Simulation summary

| Crystal | Symmetry | Case | Theory | Remark | Result | experiment |
|---|---|---|---|---|---|---|
| W2Rh4Pt3 | C2/m | - | r²SCAN | - | mean interband ε2 from 800 to 2500 nm 73 | - |
| digallium pentatelluride (101) (I4/m)/cadmium oxide (100) (Fm-3m) | - | - | r2SCAN+rVV10 with HSE06 band edges | - | valence offset (film less substrate) 1.30 eV; conduction offset (film less substrate) 1.92 eV | - |
| LaGa3(BO3)4 | R32 | - | r²SCAN | signs depend on the cell's orientation | piezoelectric stress coefficient (e11) 1.04 C/m²; piezoelectric stress coefficient (e14) -0.32 C/m² | - |
| VMoGaC | P63mc | - | r²SCAN | metallic, and in good metals electrons carry most of the heat | bulk over shear modulus 1.61; longitudinal sound speed 6.91 km/s; transverse sound speed 4.02 km/s; mean sound speed 4.46 km/s; Debye temperature 573 K; minimum lattice thermal conductivity 1.5 W/(m K) | - |
| marcasite-type RuSb2 | - | - | HSEsol | - | Debye temperature 395 K | Debye temperature 359 K (single crystal, calorimetric, specific heat) |
| Sr3SnTe4 | P4/mmm | - | r2SCAN + spin-orbit coupling | - | valence spin splitting 0.00 meV; valence spin splitting coefficient α 0.00 eV Å; conduction spin splitting 0.00 meV; conduction spin splitting coefficient α 0.00 eV Å | - |
| Ta2GaC MAX phase | P63/mmc | Zn substituting for Ga, 1 in 8 | r2SCAN+SOC | doubtful: it includes the strain energy of another functional's geometry | substitution energy 0.38 eV | - |
| Cr2Ni3Pt4 | C2/m | - | r²SCAN | - | magnetic moment 0.00 μB per atom | - |
| Ca2CuNiN2 | Pmmm | - | r²SCAN | - | field gradient Vzz (Ca) -2.67 ×10²¹ V/m²; field gradient's asymmetry (Ca) 0.84; quadrupole coupling size (Ca) 2.63 MHz; highest NQR line (Ca) 0.521 MHz; field gradient Vzz (Cu) -10.2 ×10²¹ V/m²; field gradient's asymmetry (Cu) 0.21 | - |
| PNF2 | Cmc21 | F-on-N antisite | r2SCAN+rVV10 with HSE06 band edges | further charges may be stable | unpaired electrons (charge +1) 1; unpaired electrons (charge 0) 0.00 | - |
| K3NaCr2Cl9 | P-3m1 | - | r2SCAN+U+rVV10 | - | electron density of states mass 0.94 m_e; effective density of conduction states at 300 K 2.3e+19 per cm³; distance to the next conduction band of its spin 0.13 eV; distance to the conduction bottom of the other spin 2.16 eV; hole mass 1.9 m_e; hole density of states mass 1.6 m_e | - |
| C40 TaSi2 | P6422 | (20-21) facet | r2SCAN+rVV10 | - | surface energy 2.60 J/m² | - |